Computed values

r2SCAN run on CoSc3Sb2 (space group Pnma, #62) finished: occupation n_5p per Sb atom = 4.0, occupied Sb 5p band centre relative to EF = -3.54 eV
PBEsol run on Hf2Ge (space group I4/mcm, #140) finished: c-axis resistivity scaling figure of merit (ρ0λ) = 10.03 10⁻¹⁶ Ω m²
r2SCAN with spin–orbit coupling run on Ga2AuRh4Mn (space group P4/mmm, #123) finished: μ_orb of Au (spins ∥ c) = 0.055 μ_B, m_orb(Au) for M ∥ a = 0.026 μ_B
r2SCAN run on MgCuAg14 (space group Amm2) finished: Fermi-level density of states = 0.29 per eV per atom
HSE06 with spin–orbit coupling run on AgYSe2 (space group P212121, #19), holes finished: Seebeck coefficient α for a doping density of 1e+18/cm³ at 900 K = 578 uV/K, Seebeck coefficient α for a doping density of 1e+19/cm³ at 900 K = 381 uV/K, Seebeck coefficient α for a doping density of 1e+20/cm³ at 900 K = 200 uV/K, Seebeck coefficient α for a doping density of 1e+21/cm³ at 900 K = 92 uV/K
r2SCAN run on cadmium metatantalate (CdTa2O6) (space group Pnma, #62), (201) facet finished: surface ionization energy = 6.28 eV
r2SCAN run on Pd2LaSb (space group R-3m, #166) finished: hyperbolic spectral bandwidth Δ(ħω) = 0.00 eV, mean imaginary dielectric constant ε₂ due to interband transitions at wavelengths of 800 to 2500 nm = 23
HSE06 run on rhombohedral lanthanum aluminum oxide (space group R-3c, #167), F–N defect pair (F_O–N_O) finished: total magnetic moment in charge state +5 = 1 μ_B, total magnetic moment in charge state +4 = 0 μ_B, total magnetic moment in charge state +1 = 1 μ_B, total magnetic moment in charge state 0 = 0 μ_B
a dielectric-dependent hybrid with spin–orbit coupling run on Ca0.5Pb0.5HfO3/Ba0.5Ca0.5ZrO3 on Ca0.5Pb0.5HfO3(001) (remark: this method failed a lab check: barrier for electrons) finished: ΔEc (second layer relative to the first layer) = -0.386 eV
r2SCAN run on CoMnAs2 (space group Pnnm, #58) finished: size of the Co NMR quadrupolar coupling CQ = 23.5 MHz, highest Co NQR frequency = 4.94 MHz, As-site Vzz = 5.91 ×10²¹ V/m², As quadrupolar asymmetry parameter ηQ = 0.01, size of the As NMR quadrupolar coupling CQ = 44.4 MHz, highest As NQR frequency = 22.2 MHz
r2SCAN run on orthorhombic molybdenum nickel boride finished: a-axis resistivity at 300 K = 25 micro-ohm cm, resistivity ρb at T = 300 K = 22 micro-ohm cm, resistivity parallel to c at 300 K = 25 micro-ohm cm [expt.: resistivity = 41.5 μΩ cm]
r2SCAN run on AlRh2LaCa (space group Imm2, #44) finished: size of the Al NMR quadrupolar coupling CQ = 13.9 MHz, highest Al NQR frequency = 4.05 MHz
r2SCAN run on (100) AlNi5Sc12 surface (space group Immm, #71) (remark: on (100), C next to Sc, H to Ni and Sc) finished: CH4 dissociated-state energy with the fragments next to each other (r2SCAN meta-GGA) = -1.48 eV
r2SCAN+rVV10 run on Ti6O (0001)/SrCO3 (100) interface (remark: this method failed a lab check: work of separation) finished: ideal work of separation = 2.41 J m⁻²
r2SCAN run on Li2TeS3 (space group P21/c) finished: cell volume per atom = 20.7 Å3/atom
r2SCAN+rVV10 run on Sn2Hg3Rb2S8 (space group P21/c, #14) finished: cell volume per atom = 29.3 Å3/atom
r2SCAN+rVV10 run on (011) CeKSiS4 surface (space group P21/m, #11), outermost layer KS, subsurface S finished: sphere-integrated magnetisation of the outermost cerium atoms = 1.00 μ_B
HSE06 run on zinc-blende cadmium telluride, Cl–P defect pair (Cl_Te–P_Te) (remark: the host may rearrange around Cl_Te–P_Te(+2); the host may rearrange around P_Te(+1)) finished: association energy (energy cost of separating the pair) for Fermi energy at the valence band edge = 0.15 eV
HSE06 with spin–orbit coupling run on TiIrZnAl (space group F-43m) finished: intrinsic σ/τ at 600 K = 0.016 ×10¹⁸ per Ω m s, intrinsic σ/τ at 900 K = 0.32 ×10¹⁸ per Ω m s
HISS run on CuZr4P (space group P4/mcc, #124), substitutional B impurity at the P site (B_P), 1 in 4 finished: average DOS within approximately ±0.4 eV of the Fermi level = 0.688 states/eV per atom
r2SCAN run on TlPd6V (space group P4/mmm, #123) finished: resistivity × MFP, worst axis = 44.5 ×10⁻¹⁶ Ω m²
r2SCAN run on Pd3Y2Ge4 (space group Cmce, #64) finished: Fermi-level density of states = 0.42 per eV per atom
r2SCAN with HSE06 band edges run on diarsenic pentoxide (As2O5) (space group P212121, #19), substitutional W impurity at the As site (W_As), site 4a at 0.12 0.65 0.9 (remark: further charges may be stable) finished: 300 K emission peak width (FWHM) for capture of a VBM hole by the 0 charge state = 0.65 eV
r2SCAN run on Au3Pd4Ta (space group C2/m, #12) finished: occupation n_5d per Ta atom = 3.7, occupied Ta 5d band centre relative to EF = -3.43 eV, occupation n_4d per Pd atom = 9.3, occupied Pd 4d band centre relative to EF = -3.02 eV, occupation n_5d per Au atom = 9.7, occupied Au 5d band centre relative to EF = -4.68 eV
PBEsol run on chalcopyrite magnesium silicon nitride (space group I-42d, #122) finished: lowest Γ-point phonon frequency excluding acoustic modes (imaginary reported as negative) = 292.0 cm⁻¹, isotropic average of the lattice thermal conductivity tensor at 300 K = 57.06 W/(m·K), lattice thermal conductivity perpendicular to the c axis at 300 K = 59.32 W/(m·K), lattice contribution to the c-axis thermal conductivity at 300 K = 52.55 W/(m·K), Tr(κL)/3 at 300 K with zero isotopic mass variance = 60.52 W/(m·K) [expt.: MgSiN2 (Pna21): thermal conductivity = 23 W/(m K) (polycrystal, 300 K), thermal conductivity = 23 W/(m K) (ceramic, 300 K)]
r2SCAN+rVV10 run on VAgBr6 (space group R-3, #148) finished: mh* (ab plane) = 1.5 mₑ, hole mass parallel to the c-axis = 1.5 mₑ
r2SCAN+rVV10 with HSE06 band edges run on ZnCuAgSiTe4 (space group I-4, #82), vacancy on the Ag sublattice (V_Ag), in the growth that favours it most finished: energy of formation for net charge 0 with the electron chemical potential at the VBM = 0.31 eV, energy of formation for net charge -1 with the electron chemical potential at the VBM = 0.35 eV
r2SCAN with HSE06 band edges run on Ga2Sr3O6 (space group I4/mmm, #139), substitutional Si impurity at the Ga site (Si_Ga), in the growth that favours it most finished: energy of formation for net charge +1 with the electron chemical potential at the VBM = -0.85 eV, energy of formation for net charge 0 with the electron chemical potential at the VBM = 1.97 eV
r2SCAN with spin–orbit coupling run on NdNaSe2 (space group R-3m, #166) finished: intrinsic σ/τ at 900 K = 5.4e-05 ×10¹⁸ per Ω m s
r2SCAN run on Ga5AgS8 (space group P-42m, #111), at 600 K finished: lattice thermal conductivity κL = 1.8 W/(m·K), phonon thermal conductivity of the isotopically pure crystal = 1.8 W/(m·K), κph with boundary scattering for 100 nm grains = 1.4 W/(m·K), lattice heat diffusivity = 0.96 mm²/s, isochoric volumetric heat capacity = 1.84 MJ/(m³ K), Cv-weighted anharmonic phonon linewidth as % of frequency = 3.9
r2SCAN run on LiSi2B (space group P42/nmc, #137) finished: shortest Si–B bond length = 2.05 angstrom, shortest Li–B bond length = 2.33 angstrom
r2SCAN run on Hf2PtAl3 (space group R-3m) finished: logarithmic volume derivative of the magnetic moment = 4.07, inverse volume compressibility = 154 GPa